monoclinic Be1 Bi1 Cl5 (C2/m, monoclinic) | r²SCAN+rVV10 | net spin moment 0.00 μ_B/atom
cubic La4 P1 Se3 (Pm-3m, cubic) | r²SCAN+rVV10 | mass density 6.12 g/cm³ | E_compound − E_competing phases 15 meV per atom | cohesive energy 5.77 eV atom⁻¹ | D(EF) 0.48 per eV per atom
trigonal Al1 In1 N3 Sc1 (P3m1, trigonal), uniaxially strained by +3% along [0001], zero transverse strain | PBEsol | strain energy 12.45 meV per atom | uniaxial stress (tension positive) 12.65 GPa
trigonal C2 Ge2 Pb1 Si3 (P3m1, trigonal) | PET-OMat-S (machine-learned potential) | lowest q = 0 optical phonon frequency ν_opt (minus sign if imaginary) 56.32 1/cm
rhombohedral Mg1 O6 Pb2 W1 (R3, rhombohedral) | HSE06 | calculated Eg^dir 4.13 eV | mass density 9.29 g/cm³ | E_compound − E_competing phases 33 meV per atom; vs experimental value: Mg1 O6 Pb2 W1 (C2221): density 9190 kg/m³
rhombohedral Li1 S6 Zr3 (R-3, rhombohedral) | r²SCAN+rVV10 | net spin moment 0.00 μ_B/atom
tetragonal Ir2 Np1 Si2 (I4/mmm, tetragonal), point defect H_{i} | r2SCAN | binding energy Eb of one inserted H atom -0.49 eV | volume change on inserting one H atom 2.7 Å^3 | change in the cell's net magnetic moment due to a single hydrogen interstitial 0.09 μB
full-Heusler ScPd2Sn | r2SCAN | average volume per atom 17.5 A^3/atom; vs experimental value: volume 17.19 Å³/atom (diffraction)